InGa<sub>2</sub>Bi<sub>3</sub> (I-4m2)
functional: HSE
density of electronic states g(E) within roughly 0.2 eV on either side of the Fermi level: 0.038 states/eV per atom

Cd<sub>3</sub>HgTe<sub>4</sub> (Pm-3m)
functional: LDA
density of electronic states g(E) within roughly 0.2 eV on either side of the Fermi level: 0.461 states/eV per atom

(100)-oriented ZrGa<sub>2</sub>Al surface (I-4m2), film thickness 5.8 Å
functional: r2SCAN+SOC
density of electronic states g(E) within roughly 0.2 eV on either side of the Fermi level: 0.744 states/eV per atom

ScPt<sub>2</sub>Zn<sub>2</sub> (P4/mmm), constrained to the LaPt<sub>2</sub>Zn<sub>2</sub> lattice
functional: HSE
density of electronic states g(E) within roughly 0.2 eV on either side of the Fermi level: 0.403 states/eV per atom

(010)-oriented TiW surface (Cmme), film thickness 6.8 Å
functional: r²SCAN
density of electronic states g(E) within roughly 0.2 eV on either side of the Fermi level: 1.629 states/eV per atom

Ta2BP (P63/mmc)
functional: r²SCAN
density of electronic states g(E) within roughly 0.2 eV on either side of the Fermi level: 0.204 states/eV per atom

LaPtSi (I4<sub>1</sub>md)
functional: LDA
density of electronic states g(E) within roughly 0.2 eV on either side of the Fermi level: 0.661 states/eV per atom

Rh<sub>3</sub>Ni<sub>4</sub>, (001) thin film, ~12 Å thick ({100} of the parent cubic lattice)
functional: GGA-PBEsol
remark: doubtful
density of electronic states g(E) within roughly 0.2 eV on either side of the Fermi level: 1.776 states/eV per atom

FeNi (P4/mmm), constrained to the FePt lattice
functional: PBEsol+SOC
density of electronic states g(E) within roughly 0.2 eV on either side of the Fermi level: 0.867 states/eV per atom
max. atomic spin moment m<sub>s</sub>: 2.872 Bohr magnetons
maximum on-site orbital magnetic moment (absolute value): 0.072 Bohr magnetons
lab value: unstrained FeNi (alloy, Fm-3m): ordered moment = 2.6 μB (for Fe, neutron diffuse scattering)

Zr<sub>2</sub>PdAl<sub>2</sub> (P4/mbm)
functional: AM05
density of electronic states g(E) within roughly 0.2 eV on either side of the Fermi level: 0.458 states/eV per atom

Hf<sub>2</sub>CoSi<sub>2</sub> (C2/m), (001) in-plane biaxial strain of -1.5%
functional: GGA-PBEsol
density of electronic states g(E) within roughly 0.2 eV on either side of the Fermi level: 0.588 states/eV per atom
strain energy E<sub>s</sub>: 7.838 meV per atom
avg. in-plane stress (+ = tension): -5.610 GPa

LaCo2AsN (Cmcm), (100) surface, 5.6 Å film
functional: GGA-PBEsol
density of electronic states g(E) within roughly 0.2 eV on either side of the Fermi level: 0.829 states/eV per atom
spin polarization around the Fermi energy: 4.33 %
max. atomic spin moment m<sub>s</sub>: 0.081 Bohr magnetons

Mn<sub>2</sub>CoAl<sub>2</sub>B<sub>2</sub> (Cmmm)
functional: r²SCAN
density of electronic states g(E) within roughly 0.2 eV on either side of the Fermi level: 0.281 states/eV per atom
spin polarization around the Fermi energy: 57.69 %
max. atomic spin moment m<sub>s</sub>: 0.668 Bohr magnetons

MoIr5 (Cmmm), at 16 GPa
functional: HSE12s
density of electronic states g(E) within roughly 0.2 eV on either side of the Fermi level: 0.472 states/eV per atom

TiNbNiSi<sub>3</sub> (Amm2)
functional: BEEF-vdW
density of electronic states g(E) within roughly 0.2 eV on either side of the Fermi level: 0.651 states/eV per atom

Ru<sub>2</sub>AgCu<sub>5</sub> (P4/mmm)
functional: r2SCAN+SOC
density of electronic states g(E) within roughly 0.2 eV on either side of the Fermi level: 0.494 states/eV per atom